compound  symmetry  system  theory  remark  result  measured
Ga3Al2P2Sb3  R3m, No. 160  -  PBEsol  doubtful: the gap is so narrow that the bands may be inverted  directional harmonic mean hole mass ⟨1/mh*⟩⁻¹ 0.127 m0  -
RbSrSb  P4/nmm, No. 129  -  PBEsol  doubtful  directional harmonic mean hole mass ⟨1/mh*⟩⁻¹ 0.880 m0  -
half-Heusler HfCoBi  F-43m, No. 216  -  N12  -  directional harmonic mean hole mass ⟨1/mh*⟩⁻¹ 0.424 m0; GH 70.10 GPa; Young's modulus (Voigt–Reuss–Hill average) 179.6 GPa; elastic tensor component C11 262.8 GPa; elastic tensor component C12 73.37 GPa  -
ScWN3  Pm, No. 6  -  rev-vdW-DF2  -  directional harmonic mean hole mass ⟨1/mh*⟩⁻¹ 0.359 m0  -
CuC4N2H4Cl2  C2/m  sheet, 3 layers  rVV10  -  directional harmonic mean hole mass ⟨1/mh*⟩⁻¹ 1.718 m0; highest spin magnetic moment among all atomic sites 0.543 μB  -
3R-MoS2  R3m, No. 160  +4.5% shear strain between [11-20] and [0001]  TASK  -  directional harmonic mean hole mass ⟨1/mh*⟩⁻¹ 0.733 m0  unstrained MoS2 (2H, P63/mmc): hole mass = 0.8 m_e (in the basal plane, 20 K, ARPES)
CsHTe  P2_1/m, No. 11  -  r2SCAN+D3(BJ)-ATM  -  directional harmonic mean hole mass ⟨1/mh*⟩⁻¹ 0.791 m0  -
InGaP2  Cmmm, No. 65  3 + 3 superlattice  mBJ  -  directional harmonic mean hole mass ⟨1/mh*⟩⁻¹ 0.398 m0  -